Calculated properties

NbRuRhGa (space group F-43m)
functional: TPSS
mean atomic volume: 14.8 A^3/atom

Te₂O₅ (space group P2₁, #4)
functional: r2SCAN meta-GGA
mean atomic volume: 14.2 A^3/atom
experiment: volume 13.85 Å³/atom (diffraction)

Ca₄ZnO₅ (calcium zinc oxide) (space group I4, #79)
functional: DFT (PBEsol)
mean atomic volume: 12.8 A^3/atom

RaAu₂Cl₆ (radium gold chloride) (space group Immm, #71)
functional: SCAN+rVV10
mean atomic volume: 27.7 A^3/atom

Ac₂O₃ (actinium oxide) (space group P-3m1, #164)
functional: PET-OMat-S (machine-learned potential)
mean atomic volume: 18.5 A^3/atom
experiment: volume 18.16 Å³/atom (diffraction)

VMoSb₄ (vanadium molybdenum antimonide) (space group Cm, #8)
functional: OFR2
mean atomic volume: 20.8 A^3/atom

half-Heusler RhScTe
functional: r²SCAN+rVV10
mean atomic volume: 20.4 A^3/atom

MgLa₂ZrO₆ (magnesium lanthanum zirconium oxide) (space group R-3, #148)
functional: DFT-LDA
mean atomic volume: 12.7 A^3/atom